1. TlNi2SbO6 (R3): HSE06 largest unsigned sphere-projected magnetic moment among nickel sites 1.71 μ_B
2. Sr2SnWO6 (P21): r2SCAN volume per atom 15.4 Å³/atom
3. SrIn<sub>3</sub> intermetallic (P6<sub>3</sub>/mmc, hexagonal): r2SCAN mean on-site force constant Φ<sub>ii</sub> of Sr 54 N/m, mean on-site force constant Φ<sub>ii</sub> of In 46 N/m
4. TaMnAl (Imma): r2SCAN magnetic moment per atom 0.00 μB/atom
5. FeNiPd6 (P4/mmm): r2SCAN unscreened Drude plasma frequency ħω_p 5.68 eV, unscreened plasma energy (minimum over polarisation directions) 5.60 eV, Q<sub>LSP</sub> (−ε′/ε″) at 633 nm 0.80, solar absorptance of an opaque sample 29 %, visible light transmission (VLT) through a 10 nm film 21 %, spectral extent of optical hyperbolicity 0.00 eV
6. amorphous Ta<sub>2</sub>O<sub>5</sub>-Y<sub>2</sub>O<sub>3</sub>-La<sub>2</sub>O<sub>3</sub> (molar ratio 59:22:19): r²SCAN+rVV10 (remark: a learned potential made the glass) isochoric specific heat capacity from harmonic phonons at 100 K 0.142 J g⁻¹ K⁻¹, isochoric specific heat capacity from harmonic phonons at 150 K 0.205 J g⁻¹ K⁻¹, isochoric specific heat capacity from harmonic phonons at 200 K 0.253 J g⁻¹ K⁻¹, isochoric specific heat capacity from harmonic phonons at 250 K 0.289 J g⁻¹ K⁻¹, isochoric specific heat capacity from harmonic phonons at room temperature 0.315 J g⁻¹ K⁻¹, isochoric specific heat capacity from harmonic phonons at 400 K 0.349 J g⁻¹ K⁻¹
7. Zn<sub>3</sub>BeS<sub>4</sub> (zinc beryllium sulfide) (I-42m, tetragonal), temperature: 300: Boltzmann equation in r²SCAN+rVV10 isotropic average of the lattice thermal conductivity tensor at room temperature (Boltzmann transport, r2SCAN meta-GGA) 19.45 W m-1 K-1, r2SCAN BTE phonon thermal conductivity κ<sub>ph</sub> in the direction of poorest heat conduction at room temperature 19.32 W m-1 K-1, lattice thermal conductivity anisotropy ratio κ<sub>max</sub>/κ<sub>min</sub> at room temperature (BTE, r2SCAN) 1.02, mean relative phonon linewidth at room temperature (BTE, r2SCAN) 0.73 %, Wigner coherence term as a fraction of the total lattice thermal conductivity at room temperature (r2SCAN, Boltzmann transport) 0.63 %
8. BaCu3P3 (Pm-3n): r2SCAN Cu–P nearest-neighbor distance 2.27 angstrom, Ba–Cu nearest-neighbor distance 3.59 angstrom
9. WNi<sub>9</sub>Ge<sub>2</sub> (tungsten nickel germanide) (P4/mmm, tetragonal): r2SCAN electronic density of states N(E<sub>F</sub>) with SO coupling 0.74 per eV per atom
10. Mg<sub>7</sub>CuSi<sub>4</sub> (magnesium copper silicide) (Cm, monoclinic), pair arrangement: intermediate: PBEsol D(E) averaged from about 0.4 eV below to about 0.4 eV above E<sub>F</sub> 0.293 states/eV per atom
11. La2CuMnSe5 (Cmc21): r2SCAN volume per atom 23.7 Å³/atom
12. LaInPO (R-3m), (0001) surface, ending in O over La: r2SCAN outward relaxation of surface O atoms relative to the slab center -0.09 angstrom
13. Ca2Rh2ZnAl (Ibam): r2SCAN C11 87.8 GPa, C12 49.9 GPa, C13 48.9 GPa, C22 77.4 GPa, C23 51.6 GPa, C33 90.4 GPa
14. MgSb<sub>2</sub>O<sub>6</sub> (P4<sub>2</sub>/mnm, tetragonal): HSE06 calculated energy band gap 3.20 eV; vs expt.: optical gap = 4.3 eV (powder, optical)
15. Ba<sub>2</sub>NdBiO<sub>6</sub> (barium neodymium bismuth oxide) (C2/m, monoclinic): r2SCAN maximum polar-mode LO frequency ω<sub>LO</sub> 634 1/cm
16. AlB2-type UB<sub>2</sub>: r2SCAN ρ 12.90 g cm⁻³, decomposition energy ΔE<sub>d</sub> (compound minus competing phases) -128 meV/atom, cohesive energy 6.55 eV atom⁻¹, electronic density of states at the Fermi level N(E<sub>F</sub>) 0.66 per eV per atom; vs expt.: density = 12.7 g/cm³ (hexagonal), cohesive energy = 430.3 kcal/mol (derived from the formation enthalpy)
17. HfZrO<sub>4</sub> (hafnium zirconium oxide) (P2<sub>1</sub>, monoclinic), magnesium incorporated on the zirconium sublattice (Mg<sub>Zr</sub>), defect formation energy minimized over growth conditions: r²SCAN with HSE06 band edges (remark: further charges may be stable) formation energy in the 0 charge state with the Fermi level at the valence band maximum 3.02 eV, formation energy in the -1 charge state with the Fermi level at the valence band maximum 4.39 eV, formation energy in the -2 charge state with the Fermi level at the valence band maximum 5.51 eV
18. Ca11ZnSb9 (Iba2): r²SCAN+rVV10 formation energy from the elements -1.15 eV atom⁻¹
19. Ba2SrGa2Si2 (Immm): r2SCAN magnitude of e²qQ/h at the Sr site 13.6 MHz, frequency of the uppermost Sr NQR line 2.19 MHz, gallium electric field gradient (V<sub>zz</sub>) 4.00 ×10²¹ V/m², asymmetry parameter of the electric field gradient at Ga 0.75, magnitude of e²qQ/h at the Ga site 16.5 MHz, frequency of the uppermost Ga NQR line 9.02 MHz
20. TiTa<sub>3</sub>Nb<sub>4</sub> intermetallic (P4/mmm, tetragonal): r2SCAN average Bader volume per Ti atom 11.9 Å^3, average Bader volume per Ta atom 19.5 Å^3, average Bader volume per Nb atom 18.3 Å^3
21. Mg<sub>5</sub>In<sub>2</sub> intermetallic (Ibam, orthorhombic): r2SCAN formation energy from the elements -0.12 eV atom⁻¹
22. La<sub>2</sub>CoSi (lanthanum cobalt silicide) (P2<sub>1</sub>/m, monoclinic): r2SCAN number of 3p electrons per silicon atom in filled states 3.0, Si 3p-band center vs. E<sub>F</sub> (occupied states) -2.32 eV
23. CdLa<sub>3</sub>O (cadmium lanthanum oxide) (Pm-3m, cubic): PET-MAD-S 1.6 (machine-learned potential) lowest q = 0 optical phonon frequency ν<sub>opt</sub> (minus sign if imaginary) 58.38 1/cm
24. BaTiP<sub>2</sub> (barium titanium phosphide) (R-3m, rhombohedral), same cell size and shape as BaZrP<sub>2</sub>: HSE06 lowest q = 0 optical phonon frequency ν<sub>opt</sub> (minus sign if imaginary) 84.03 1/cm
25. PtCoO<sub>2</sub> (01-12) (R-3m) on HfO<sub>2</sub> (110) (Fm-3m): r²SCAN+rVV10 (remark: this method failed a lab check: work of separation) W<sub>sep</sub> 1.55 J/m^2
26. Ir<sub>6</sub>SiGe (I-42m, tetragonal), +1.5% axial strain in the [001] direction: HSE06 lowest q = 0 optical phonon frequency ν<sub>opt</sub> (minus sign if imaginary) 67.93 1/cm
27. Mg2CdZn2Se5 (Imm2), (100) surface, 4.1 Å film: HISS (remark: doubtful: it includes the strain energy of another functional's geometry) γ<sub>surf</sub> 0.35 J/m^2
28. CaTiCl<sub>6</sub> (calcium titanium chloride) (R-3, rhombohedral): LDA volume per atom 22.5 Å³/atom
29. Cd<sub>2</sub>UO<sub>5</sub> (cadmium uranium oxide) (C2/c, monoclinic): r2SCAN C46 3.2 GPa
30. β-Ga<sub>2</sub>O<sub>3</sub> (C2/m, monoclinic), beryllium–chlorine defect pair (Be<sub>Ga</sub>–Cl<sub>O</sub>): r2SCAN pairing energy (Be<sub>Ga</sub><sup>+</sup> + Cl<sub>O</sub><sup>+</sup> ⇌ (Be<sub>Ga</sub>-Cl<sub>O</sub>)<sup>2+</sup>, positive means attraction) 0.12 eV, pairing energy (Be<sub>Ga</sub><sup>0</sup> + Cl<sub>O</sub><sup>+</sup> ⇌ (Be<sub>Ga</sub>-Cl<sub>O</sub>)<sup>+</sup>, positive means attraction) 0.91 eV, pairing energy (Be<sub>Ga</sub><sup>-</sup> + Cl<sub>O</sub><sup>+</sup> ⇌ (Be<sub>Ga</sub>-Cl<sub>O</sub>)<sup>0</sup>, positive means attraction) 1.38 eV
31. Sc<sub>4</sub>HfNi<sub>5</sub> intermetallic (P4/mmm, tetragonal): r2SCAN Sc 3d PDOS at E<sub>F</sub> (states/eV/Sc atom) 0.58, Hf 5d PDOS at E<sub>F</sub> (states/eV/Hf atom) 0.62, Ni 3d PDOS at E<sub>F</sub> (states/eV/Ni atom) 0.47
32. SrGa2S4 (I422), at 300 K: r2SCAN phonon frequency at which cumulative κ<sub>lat</sub> reaches 50% of the total 76 1/cm, phonon frequency at which cumulative κ<sub>lat</sub> reaches 90% of the total 149 1/cm